Computed values

[SevenNet-l3i5+D3(BJ) (machine-learned potential)] α-As2Te3 in C2/m, sheet, 1 layer: cleavage energy = 0.45 J/m2
[DFT-r2SCAN] Tm2O2(CN2) in P-3m1 (remark: 4f moments left out): net moment = 0.00 μB/atom
[optB88-vdW] KLaTi2O6 (potassium lanthanum titanium oxide) in Fm-3m: volume = 12.0 Å³/atom
[a learned potential, which relaxed it where DFT didn't] Na2AuBO4 in C2/c: volume, as a learned potential alone relaxes it = 16.34 Å³ per atom, formation energy, as a learned potential alone relaxes it = -1.583 eV per atom, energy above rivals, as a learned potential alone relaxes it = 125 meV per atom
[DFT-PBEsol] γ''-iron mononitride: bulk modulus = 302 GPa; vs measured: FeN (P63/mmc): bulk modulus 185 GPa (single crystal, single-crystal synchrotron XRD in a diamond anvil cell)
[DFT-PBEsol] Cu in Fm-3m: density of states within about 0.2 eV of the Fermi level = 0.296 states/eV per atom, mean Fermi velocity = 10.97 10⁵ m/s, shear modulus (Hill average) = 59.17 GPa, Young's modulus (Hill average) = 158.7 GPa, elastic constant C12 = 145.9 GPa, elastic constant C44 = 92.62 GPa; vs measured: shear modulus 48.3 GPa (fcc), Young's modulus 130 GPa (fcc), C12 125 GPa (fcc), C44 75.4 GPa (single crystal, 298 K, adiabatic)
[DFT-r2SCAN] Na6Bi2Cl in P63/mcm, no spin: density = 3.81 g/cm³, cohesive energy = 2.01 eV/atom, states at Fermi level = 0.147 per eV per atom
[DFT-r2SCAN] hcp thallium, under 0.5 GPa pressure: volume = 29.8 Å³/atom; vs measured: Tl (P63/mmc) at ambient pressure: volume 28.57 Å³/atom (297 K, diffraction)
[DFT-r2SCAN] intermetallic Ba3CaPt in R3m: width of the hyperbolic range of photon energy = 0.00 eV, chroma C* = 15, lightness L* = 73, redness a* = -3, yellowness b* = 15, least plasma energy over polarisations = 1.48 eV
[DFT-r2SCAN] K2Co3Se4 (potassium cobalt selenide) in Ibam: energy of formation = -0.72 eV/atom
[DD-r²SCANH with spin-orbit coupling] Sr2RhH5 (strontium rhodium hydride) in I4mm: computed band gap = 1.43 eV
[PET-OMAD-S (machine-learned potential)] InAlPSb in P3m1 (remark: without LO-TO splitting): top optical phonon = 400 cm-1